Computed values

An ultrathin sheet of HgCdBr4 (C2/m) (thickness of 2 layers) was studied in PBE+D3(BJ), where its cleavage energy E_cl equals 0.21 J/m².

The (01-12) surface of InLuF6 (R-3) (atoms: as cut, against: GaAs) was studied in r2SCAN+rVV10, where its surface ionisation energy IE at the slab's level of DFT equals 10.90 eV, its E_vac − E_CBM with the slab's XC functional equals 5.36 eV, its barrier for electrons from GaAs by the slab's functional equals -1.27 eV, its barrier for holes from GaAs by the slab's functional equals 5.77 eV and its limiting barrier from GaAs by the slab's functional equals -1.27 eV.

Within HSE06, InAg3Se2I2 (P-4m2) is found to have a calculated direct band gap of 1.14 eV.

Within TPSS, ScZr2B6 (R-3m) is found to have a N(E) within ~0.4 eV of E_F of 0.181 states/eV per atom.

RbCuCoF6 (Cc) was studied in r2SCAN+U, where its min(E_non-FM) − E_FM equals -35 meV per magnetic atom.

tetragonal rutile stannic oxide ((001)-plane biaxial strain: +3%) was studied in PBEsol, where its cell volume per atom equals 12.7 A^3/atom. Measurements on unstrained SnO2 (P42/mnm) find a volume of 11.92 Å³/atom (diffraction).

Within r2SCAN, Zn2CuRh (P4/mmm) is found to have a density ρ of 9.58 g/cm^3, a cohesion energy of 3.43 eV atom⁻¹ and a N(E_F) of 0.197 per eV per atom.

CuNiBa2 (P63/mmc) was studied in r2SCAN, where its magnetization M equals 0.00 μB per atom.

palladium(II) sulfide (P42/mmc) (using the PtS cell parameters) was studied in PBEsol, where its mean nearest-neighbor separation equals 2.306 Å and its ⟨d⟩ from the Pd site to its 4 NNs equals 2.306 Å.

Within PBEsol, ZnMgSe2 (P3m1) ((0001)-plane biaxial strain: -1.5%) is found to have an ε_⊥ (normal to the (0001) plane) of 1.151 %.

Within PBE, Y2Sb2TeI (P4/nmm) is found to have a magnetization M of 0.00 μB per atom.

Within HSE06, β-thorium orthosilicate is found to have a calculated bandgap energy of 6.92 eV.